How well do first-principles methods describe Na4NpO5 (I4/m)?

### Volume
| source | value | notes |
|---|---|---|
| PBEsol | 13 Å³/atom | calculated |
| HISS | 12.92 Å³/atom | calculated |
| r2SCAN | 12.86 Å³/atom | calculated |
| r2SCAN+rVV10 | 12.6 Å³/atom | calculated |
| SevenNet-0 (machine-learned potential) | 13.7 Å³/atom | calculated |
| r2SCAN+U | 12.87 Å³/atom | calculated |
| MACE-MPA-0 (machine-learned potential) | 13.84 Å³/atom | calculated |
| PBE | 13.6 Å³/atom | calculated |
| lab | 13.10 Å³/atom | 298 K, diffraction |

### Lattice constant c
| source | value | notes |
|---|---|---|
| PBEsol | 4.584 Å | calculated |
| lab | 4.597 Å | β |
| lab | 4.616 Å | 298 K, diffraction |

### Lattice constant a
| source | value | notes |
|---|---|---|
| PBEsol | 7.532 Å | calculated |
| lab | 7.535 Å | 298 K, diffraction |
| lab | 7.515 Å | β |
| lab | 7.533 Å | 300 K, powder X-ray diffraction |